First-principles data

Sr₂Ni (C2/m, no. 12) by r2SCAN+rVV10 → calculated band gap 0.0 eV
Sr₂Ni₄CuSb₃ (P-4m2, no. 115) by HSE06 hybrid DFT → calculated band gap 0.0 eV
SrYMgFeO6 (Pc) by r2SCAN meta-GGA → calculated band gap 1.5 eV
CeFe2Si2 (I4/mmm) by r2SCAN meta-GGA → calculated band gap 0.0 eV
Y₂MgHf (P4/mmm, no. 123) by r2SCAN meta-GGA → calculated band gap 0.0 eV
C₃₀H₁₂O₄ (P-1, no. 2), at p = 8 GPa by r2SCAN+rVV10 → calculated band gap 1.1 eV [experimental value: C30H12O4 (P-1): optical gap = 2.2 eV (film, UV-vis absorption onset)]
delafossite copper scandium oxide (R-3m, no. 166) by CAM-B3LYP → calculated band gap 6.9 eV [experimental value: optical gap = 3.88 eV (3-layer polytype, powder, UV-vis absorption spectra)]
Sc₄AuSbO (Cmcm, no. 63) by r2SCAN meta-GGA → calculated band gap 0.0 eV
C₃H₅NO₂SZn (P2₁2₁2₁, no. 19) by HSE06 hybrid DFT → calculated band gap 5.6 eV
BaNiGe (C2/m) by HSE06 hybrid DFT → calculated band gap 0.0 eV
arsenic(II) sulfide (AsS) (C2/c, no. 15), at p = 1.5 GPa by optB88-vdW → calculated band gap 1.1 eV [experimental value: AsS (P21/c) at ambient pressure: band gap = 2.4 eV (single crystal, photoconductivity threshold)]
CdAlSbS (R3m, no. 160) by DD-RSH-CAM with spin-orbit coupling → calculated band gap 1.0 eV
Al₂BPAs₂ (P3m1, no. 156), at p = 12 GPa by HSE06 hybrid DFT → calculated band gap 1.0 eV
CdInBiSe (R3m, no. 160) by HSE12s → calculated band gap 0.0 eV
SrRh₆Sb₄ (P-6m2, no. 187) by r2SCAN meta-GGA → calculated band gap 0.0 eV
Nb₃CoAl₃Ga₂ (P-62m, no. 189), cell parameters taken from Nb₃CoAl₃Si₂ by HSE06 hybrid DFT → calculated band gap 0.0 eV
Cs₂Na₂Tc₂O₃(PO₄)₂ (P-1, no. 2) by HSE06 hybrid DFT → calculated band gap 3.0 eV
RbAg₂Pb₂F₇ (Immm, no. 71) by r2SCAN meta-GGA → calculated band gap 1.7 eV
manganese monotelluride (MnTe) (Cmc2₁, no. 36), -1.2% (100) biaxial strain by DFT (PBEsol) → calculated band gap 1.1 eV [experimental value: MnTe (P63/mmc): band gap = 1.3 eV (roughly, an indirect gap, at liquid-helium temperature, on a bulk sample)]
K₃Cu₃P₂ (R-3m, no. 166) by HSE06 hybrid DFT → calculated band gap 2.1 eV
SrNb₂O₄ (Pbcm, no. 57) by HSE06 hybrid DFT → calculated band gap 1.9 eV
Li2HOCl (P4mm) by PBE0 → calculated band gap 7.8 eV
Si₂Ge₂N₄SO (Cm, no. 8), (2,2) superlattice by evGW0@r2SCAN → calculated band gap 5.8 eV
ZnAl2As2Te (Pca21) by HSE06 hybrid DFT → calculated band gap 2.4 eV